Computed values

With DFT (r2SCAN), we obtain for ZrTi2O2 (space group No. 65) an average volume per atom of 12.2 Å³ per atom.
With DFT (PBE), we obtain for RbIO4 (space group No. 88) an average volume per atom of 20.7 Å³ per atom. Experimentally, it has a volume of 19.04 Å³/atom (diffraction).